DFT results

Mn2V3Sb(PO4)6 (P1)
functional: r2SCAN+U
elastic constant (C44): 53.4 GPa
elastic constant (C55): 59.0 GPa
elastic constant (C66): 51.0 GPa
elastic constant (C14): 6.0 GPa
elastic constant (C15): 3.6 GPa
elastic constant (C16): -6.3 GPa

C22H12MnO8 (P-1)
functional: r2SCAN+rVV10
energy above hull: 188 meV/atom
cohesive energy: 5.62 eV/atom
density: 1.85 g/cm³

Ti2W (P21/m), (010) face, t_film = 6.7 Å
functional: N12
remark: doubtful: it includes the strain energy of another functional's geometry
surface energy: 2.40 J/m2

C20H20Cl2N2O4 (P-1)
functional: r2SCAN+rVV10 shifted to the HSE06 gap
refractive index at 589 nm (at 32° from b): 1.68
refractive index at 589 nm (at 51° from c): 1.81
refractive index at 589 nm (at 40° from c): 2.14

C3H10CdNO7P (Cc)
functional: r2SCAN+rVV10
volume: 8.6 Å³/atom
experiment: volume 8.83 Å³/atom (153 K, diffraction)

RhSb3S8 (R-3m), absolute temperature 300 K
functional: r2SCAN+rVV10
remark: metallic, and in good metals electrons carry most of the heat; the lattice part leaves out scattering by electrons, so may be too high
lattice thermal conductivity: 5.9 W/(m K)
isotopically pure lattice thermal conductivity: 5.9 W/(m K)
lattice thermal conductivity in 100 nm grains: 3.8 W/(m K)
lattice thermal diffusivity: 3.4 mm²/s
isochoric heat capacity: 1.73 MJ/(m³ K)
heat capacity weighted anharmonic linewidth percent of frequency: 1.7

AgCs2AlF6 (Fm-3m), constrained to the AgTl2AlF6 lattice
functional: HSE06+BSE
binding energy of the lowest direct exciton: 2.494 eV
refractive index at 589 nm with excitons: 1.624

CoNbO4 (C2/m), O monovacancy, Wyckoff 4i, x = 0.26, y = 0, z = 0.64, at equilibrium with the decomposition phases
functional: r2SCAN with HSE06 band edges
remark: further charges may be stable
formation energy with Fermi level in mid gap: 2.38 eV

AuGaSe2 (Cc)
functional: r2SCAN+rVV10
rms displacement at 298 K (Se, a): 0.106 Å
rms displacement at 298 K (Se, b): 0.113 Å
rms displacement at 298 K (Se, c): 0.116 Å

ScCuSe2 (P-421m)
functional: evGW0@r2SCAN
theoretical band gap: 1.73 eV

HfTa2N (P4/nmm)
functional: Eliashberg theory (on r2SCAN's linear response, with PBEsol's spin-orbit correction)
Sommerfeld coefficient γ in r2SCAN, with any correction for spin-orbit coupling: 8.58 mJ/(mol K²)
superconducting temperature by anisotropic Eliashberg theory in r2SCAN, with any correction for spin-orbit coupling: 2.7 K
electron-phonon coupling λ: 0.60
superconducting temperature by isotropic Eliashberg theory: 2.3 K
spread of the superconducting gap over the Fermi surface in r2SCAN, with any correction for spin-orbit coupling: 63 %
London penetration depth without defects in r2SCAN, with any correction for spin-orbit coupling: 56 nm

La3LuSe4F4 (Imm2)
functional: rev-vdW-DF2
electron effective mass: 2.23 m_e

CrP2 on AlGaN2(10-10)
functional: r2SCAN with HSE06 band edges
remark: this method failed its lab check
electron barrier: 1.63 eV
hole barrier: 2.56 eV

TaNbW2Co8 (P3m1)
functional: LDA
density of states within about 0.4 eV of the Fermi level: 1.502 states/eV per atom

LiGaSe2 (P-4m2)
functional: BEEF-vdW
lowest optical phonon at the zone centre (negative if imaginary): 18.44 cm⁻¹

Hf2CN (R-3m)
functional: r²SCAN
colour CIELAB (L*): 64
colour CIELAB (a*): 20
colour CIELAB (b*): 26
colour CIELAB (C*): 33